Task: estimate the hybrid DFT (HSE06) result for AtK₃O (space group Pm3̄m).
Answer: computed direct gap Eg^dir 1.92 eV, computed band gap with SOC 1.89 eV and computed lowest direct energy gap with spin–orbit effects 1.89 eV

Task: estimate the PBE0 result for CsDyTe₃Zn (space group Cmcm) (remark: 4f levels left out).
Answer: computed direct gap Eg^dir 2.80 eV
In the lab, CsDyTe3Zn (Cmcm) shows a band gap of 2.12 eV (orthorhombic, approximate).

Q: What does hybrid DFT (HSE06) give for CsPbBi (space group Pnma)?
A: The computed direct gap Eg^dir is 1.50 eV and the computed band gap with SOC is 1.27 eV.

Task: estimate the hybrid DFT (HSE06) result for Pt2SeS (space group P-4m2).
Answer: computed direct gap Eg^dir 1.47 eV

Task: estimate the hybrid DFT (HSE06) result for MgAl2ZrN4 (space group R-3m).
Answer: computed direct gap Eg^dir 3.09 eV and computed band gap with SOC 2.71 eV

Task: estimate the AM05 result for Ge₃NaP₃ (space group Pmc2₁).
Answer: computed direct gap Eg^dir 1.45 eV

Q: What does hybrid DFT (HSE06) give for H₂NO₃RbS (space group Pbca)?
A: The computed direct gap Eg^dir is 7.27 eV and the computed band gap with SOC is 7.19 eV.

Task: estimate the hybrid DFT (HSE06) result for Ba₃In₂Sb₄ (space group Pnnm).
Answer: computed direct gap Eg^dir 0.47 eV, computed band gap with SOC 0.27 eV and computed lowest direct energy gap with spin–orbit effects 0.27 eV

Q: What does hybrid DFT (HSE06) give for AsRhSe (space group Pbca)?
A: The computed direct gap Eg^dir is 1.60 eV.

Task: estimate the GW (G0W0@r²SCAN) result for ordoñezite (zinc antimonate).
Answer: computed direct gap Eg^dir 3.24 eV, QP renormalization factor Z_VBM 0.77, quasiparticle weight at the conduction band minimum 0.83, computed band gap with SOC 3.24 eV and computed lowest direct energy gap with spin–orbit effects 3.24 eV
As measured, it has a band gap of 3.31 eV (single crystal, 295 K, UV-vis absorption edge) and a band gap of 3.35 eV (powder, UV-vis diffuse reflectance).

Task: estimate the hybrid DFT (HSE06) result for C₁₁H₉CdN₇O₄ (space group P1̄).
Answer: computed direct gap Eg^dir 4.16 eV and computed band gap with SOC 4.14 eV

Q: What does hybrid DFT (HSE06) give for CaN₄Y₂Zr (space group P2/m)?
A: The computed direct gap Eg^dir is 0.44 eV, the computed band gap with SOC is 0.43 eV and the computed lowest direct energy gap with spin–orbit effects is 0.43 eV.

Q: What does hybrid DFT (HSE06) give for BiCo₃F₁₂Rb₂ (space group C2/m)?
A: The computed direct gap Eg^dir is 2.11 eV and the computed band gap with SOC is 1.39 eV.

Q: What does hybrid DFT (HSE06) give for Ag₈CeSe₆ (space group R3̄)?
A: The computed direct gap Eg^dir is 1.52 eV, the computed band gap with SOC is 1.22 eV and the computed lowest direct energy gap with spin–orbit effects is 1.42 eV.

Task: estimate the hybrid DFT (HSE06) result for cadmium monosulfide (space group Pmmn).
Answer: computed direct gap Eg^dir 2.20 eV and computed band gap with SOC 2.20 eV
In experiments on CdS (P63mc), the band gap is 2.4 eV (bulk). In experiments on CdS (phase not stated), the band gap is 2.42 eV (direct, bulk).

Task: estimate the hybrid DFT (HSE06) result for CsHfNO (space group Pca2₁).
Answer: computed direct gap Eg^dir 4.34 eV, computed band gap with SOC 4.34 eV and computed lowest direct energy gap with spin–orbit effects 4.34 eV

Task: estimate the hybrid DFT (HSE06) result for In₅Sb₃SnTe (space group P1).
Answer: computed direct gap Eg^dir 0.31 eV and computed band gap with SOC 0.09 eV

Task: estimate the B3LYP result for BeTe (space group F-43m).
Answer: computed direct gap Eg^dir 4.95 eV
Measurements on it find a smallest direct gap of 4.2 eV.

Task: estimate the hybrid DFT (HSE06) result for KO₅PuV (space group C2/c).
Answer: computed direct gap Eg^dir 2.64 eV

Task: estimate the hybrid DFT (HSE06) result for Zn4BeS5 (space group I-4m2).
Answer: computed direct gap Eg^dir 3.67 eV, density ρ 3.81 g/cm³ and E_hull (compound itself excluded from the hull) 27 meV atom⁻¹

Task: estimate the DFT (r2SCAN) result for B₂CaO₆Pd (space group R3̄).
Answer: computed direct gap Eg^dir 2.29 eV

Task: estimate the hybrid DFT (HSE06) result for AgZn2WO6 (space group P21/c).
Answer: computed direct gap Eg^dir 1.67 eV and computed band gap with SOC 1.51 eV

Q: What does hybrid DFT (HSE06) give for CeCl₆In₂Na (space group C2/m)?
A: The computed direct gap Eg^dir is 4.03 eV.

Task: estimate the hybrid DFT (HSE06) result for H₉K₂Mn (space group P6̄2m).
Answer: computed direct gap Eg^dir 5.45 eV and computed band gap with SOC 5.35 eV